Calculated properties

Task: estimate the r2SCAN result for Pd5AgTa4 (Cmmm, no. 65).
Answer: volume 16.1 Å3/atom

Q: What does r2SCAN give for CuGaZrSe3 (Cmcm)?
A: The minimum Cu–Se interatomic distance is 2.40 Å, the minimum Zr–Se interatomic distance is 2.72 Å and the minimum Ga–Se interatomic distance is 3.09 Å.

Task: estimate the r2SCAN result for Ba5Ge3 (P4/ncc, no. 130).
Answer: C11 45.4 GPa, C12 14.3 GPa, C13 17.1 GPa, C33 40.5 GPa, C44 13.5 GPa and C66 20.1 GPa

Experiment gives SnCu3 (Pmmn) a shear modulus of 41.69 GPa (293 K, from Young's modulus and Poisson's ratio measured in compression) and a bulk modulus of 113.8 GPa (ultrasonic pulse-echo). Experiment gives SnCu3 (phase not stated) a Young's modulus of 141 GPa (intermetallic grain in 78Bi-14Cu-8Sn solder, nanoindentation), a Poisson's ratio of 0.3 (296 K) and a density of 8.9 g/cm³ (298 K).
Q: What does r2SCAN give for epsilon-SnCu3 (Cmcm, no. 63)?
A: The shear modulus μ is 45.6 GPa, the Young's modulus (Y) is 122 GPa, the Poisson's ratio ν is 0.34, the ρ is 9.15 g/cm³, the inverse volume compressibility is 123 GPa and the A^U is 0.28.

Task: estimate the PBEsol result for CoV3 (Pm-3n, no. 223).
Answer: volume 12.1 Å3/atom

Task: estimate the r²SCAN with HSE06 band edges result for S at the O position in baddeleyite-type HfO2 (4e site (0.43, 0.17, 0.66)) (remark: further charges may be stable).
Answer: PL band width W(300 K) for electron capture by the +2 state 0.90 eV

Q: What does r2SCAN give for In7Mg3Ca (Cmcm, no. 63)?
A: The Ca 3d partial density of states at the Fermi level per eV per Ca atom is 0.35, the In 5s partial density of states at the Fermi level per eV per In atom is 0.089 and the In 5p partial density of states at the Fermi level per eV per In atom is 0.35.

Task: estimate the r²SCAN+U result for Sc4NiCaO8 (R3m, no. 160).
Answer: Ni quadrupolar coupling constant CQ (absolute value) 1.75 MHz and maximum nickel nuclear quadrupole resonance (NQR) frequency 0.873 MHz

Q: What does r2SCAN give for GaSc4GeC2 (P-6m2, no. 187)?
A: The Re(ε) at 633 nm is -2.4 and the imaginary part of the dielectric constant at a wavelength of 633 nm is 15.

Task: estimate the r2SCAN result for the (11-20) surface of MgCd3SeTe3 (P3m1) (6.8 Å film).
Answer: E_vac − E_CBM 3.54 eV

Q: What does r²SCAN+rVV10 give for Sn5KBr11 (C2/m, no. 12)?
A: The band center ε_4p − E_VBM of occupied Br states is -2.31 eV.

Task: estimate the r2SCAN result for Ir4VMg3 (P4/mmm, no. 123).
Answer: wavelength of the dip in R(λ) 670 nm and reflectance at the dip 54 %

Q: What does LDA (VWN) give for SrPb3S4 (Pm-3m) (remark: doubtful: the gap is so narrow that the bands may be inverted)?
A: The directional harmonic mean hole mass ⟨1/mh*⟩⁻¹ is 0.116 m_e.

Task: estimate the PBE0 result for Mg2PbH6 (P4/mmm, no. 123) (remark: without LO-TO splitting).
Answer: top zone-centre optical mode 1769 cm^-1

Task: estimate the HSE06 result for the (10-1) surface of Ca2Mg2As3 (C2/m) (ending in Mg over CaAs2, from the bulk band edges).
Answer: E_vac − E_CBM 2.73 eV

Task: estimate the HSE06 result for Bi2SmTl3S6 (C2/m, no. 12) (remark: 4f levels left out).
Answer: computed minimum direct energy gap 1.97 eV